First-principles data

LaYCu₂In₆ [Amm2] by r2SCAN => a 6.299 Å, b-axis length 6.296 Å, cell parameter along the c axis 11.73 Å, ρ 7.452 g/cc, ⟨d_NN⟩ 2.717 Å
Cd₅Sn₃Se₈ [R3̄m], +1.5% biaxial strain in the (0001) plane by r2SCAN => a 8.360 Å, cell parameter along the c axis 19.77 Å, ρ 6.454 g/cc, ⟨d_NN⟩ 2.890 Å, distance from selenium to the closest atom in its first coordination shell 2.859 Å, largest Se–ligand distance in the first coordination shell 2.987 Å
La₂FeZnO₆ [R3̄], Sr_La, 1 in 8 by r2SCAN => a 5.555 Å, cell parameter along the c axis 13.32 Å, avg. dopant–NN distance (9 neighbors) 2.711 Å, relative change in volume per atom -0.494 %
Pd₉Au₂Ag [P4/mmm], In_Au, 1 in 4 by PBEsol => a 3.924 Å, cell parameter along the c axis 11.81 Å, avg. dopant–NN distance (12 neighbors) 2.783 Å, relative change in volume per atom 0.462 %
Bi2Fe4O9 [Pbam] by revPBE+D3 (remark: D3 may have made this false) => a 7.935 Å, b-axis length 8.510 Å, cell parameter along the c axis 6.022 Å; vs expt.: a = 7.976, b = 8.444, c = 6.006 Å (orthorhombic Pbam, 300 K, neutron powder diffraction, on the paper's own axes)
BaCF [C2/m], B_C, 1 in 8 by r2SCAN => a 7.788 Å, b-axis length 4.366 Å, cell parameter along the c axis 7.631 Å, d_avg (doped site to nearest atom) 1.370 Å, relative change in volume per atom 0.097 %
CaIrO₃ [Cmcm] by revPBE => a 3.222 Å, b-axis length 9.961 Å, cell parameter along the c axis 7.389 Å; vs expt.: a = 3.136, b = 9.882, c = 7.299 Å (205 K, diffraction, on the paper's own axes)
Cs₄Na₂Li₂TeSe₃ [Fmm2], at 6 GPa by HSE06 => a 9.258 Å, b-axis length 9.280 Å, cell parameter along the c axis 15.26 Å, ρ 4.844 g/cc, ⟨d_NN⟩ 2.953 Å, distance from selenium to the closest atom in its first coordination shell 2.687 Å
ScPt₂Zn [I4/mmm] by r2SCAN => a 4.103 Å, cell parameter along the c axis 7.426 Å, ρ 13.29 g/cc, ⟨d_NN⟩ 2.767 Å
Cu₂SnTe₃ [Imm2], at 2 GPa by r2SCAN => a 4.311 Å, b-axis length 12.84 Å, cell parameter along the c axis 6.006 Å, ρ 6.282 g/cc, ⟨d_NN⟩ 2.578 Å, distance from copper to the closest atom in its first coordination shell 2.538 Å; vs expt.: Cu2SnTe3 (Imm2): a = 4.274, b = 12.833 Å (powder XRD, on the paper's own axes); Cu2SnTe3 (cubic, F-43m) at ambient pressure: density = 6.29 g/cm³ (X-ray density from lattice parameters)
LiMgLa₂Ru₂Si₄ [C222], +1.5% biaxial strain in the (001) plane by r2SCAN => a 6.037 Å, b-axis length 10.58 Å, cell parameter along the c axis 5.877 Å, ρ 5.518 g/cc, ⟨d_NN⟩ 2.609 Å, distance from magnesium to the closest atom in its first coordination shell 2.552 Å
CoNi3 [P4/mmm] by r2SCAN => a 2.447 Å, cell parameter along the c axis 7.046 Å, ρ 9.252 g/cc, ⟨d_NN⟩ 2.447 Å, average distance d_avg from Ni to the 12 nearest atoms 2.461 Å
HfZr₂N [Immm] by r2SCAN => a 3.351 Å, b-axis length 4.384 Å, cell parameter along the c axis 9.869 Å
C15 ZrV2 [Fd-3m] by revTPSS => a 7.291 Å; vs expt.: a = 7.448 Å (MgCu2 type (C15))
Au₆InSb [I4/mmm] by PBEsol => a 5.130 Å, cell parameter along the c axis 11.35 Å, ρ 15.77 g/cc, ⟨d_NN⟩ 2.796 Å
Cs₂AsF₅ [I4mm] by r2SCAN => a 6.592 Å, cell parameter along the c axis 8.292 Å, ρ 4.016 g/cc, ⟨d_NN⟩ 2.204 Å, separation of the closest pair of atoms 1.783 Å
LaMo₂Si₂C [P4/mmm] by r2SCAN => a 4.236 Å, cell parameter along the c axis 5.480 Å, ρ 6.739 g/cc, ⟨d_NN⟩ 2.338 Å, distance from lanthanum to the closest atom in its first coordination shell 2.740 Å, largest La–ligand distance in the first coordination shell 2.740 Å
Ba₂HfO₄ [I4/mmm] by PBEsol => a 4.136 Å, cell parameter along the c axis 13.33 Å, ρ 7.532 g/cc, ⟨d_NN⟩ 2.229 Å, distance from oxygen to the closest atom in its first coordination shell 2.068 Å, largest O–ligand distance in the first coordination shell 2.092 Å
Mo₂Fe [P3̄m1], at 2.5 GPa by r2SCAN => a 4.320 Å, cell parameter along the c axis 5.302 Å, ρ 9.603 g/cc, ⟨d_NN⟩ 2.614 Å, ⟨d⟩ from the Mo site to its 8 NNs 2.651 Å
ZnSnBi2 [I-42d] by r2SCAN => a 6.504 Å, cell parameter along the c axis 13.12 Å, ρ 7.203 g/cc, ⟨d_NN⟩ 2.777 Å
α-SnS [Pnma] by B3LYP => a 12.592 Å, b-axis length 3.986 Å, cell parameter along the c axis 4.891 Å; vs expt.: a = 11.188, b = 3.977, c = 4.318 Å (295 K, powder XRD, on the paper's own axes)
CCl₃F₃Si [C2/m], at 1 GPa by HSE06+D3 => a 11.55 Å, b-axis length 9.031 Å, cell parameter along the c axis 6.063 Å, ρ 2.138 g/cc, ⟨d_NN⟩ 1.666 Å, distance from fluorine to the closest atom in its first coordination shell 1.347 Å; vs expt.: CCl3F3Si (C2/m): a = 11.644, b = 9.383, c = 6.227 Å (single crystal, single-crystal X-ray diffraction, on the paper's own axes)
Ir₃Al [I4/mcm] by r2SCAN => a 5.246 Å, cell parameter along the c axis 8.190 Å, ρ 17.79 g/cc, ⟨d_NN⟩ 2.536 Å, distance from aluminum to the closest atom in its first coordination shell 2.507 Å, largest Al–ligand distance in the first coordination shell 2.623 Å
Cd₄ZnS₄Se [R3m] by r2SCAN => a 4.126 Å, cell parameter along the c axis 50.67 Å, ρ 4.817 g/cc, ⟨d_NN⟩ 2.494 Å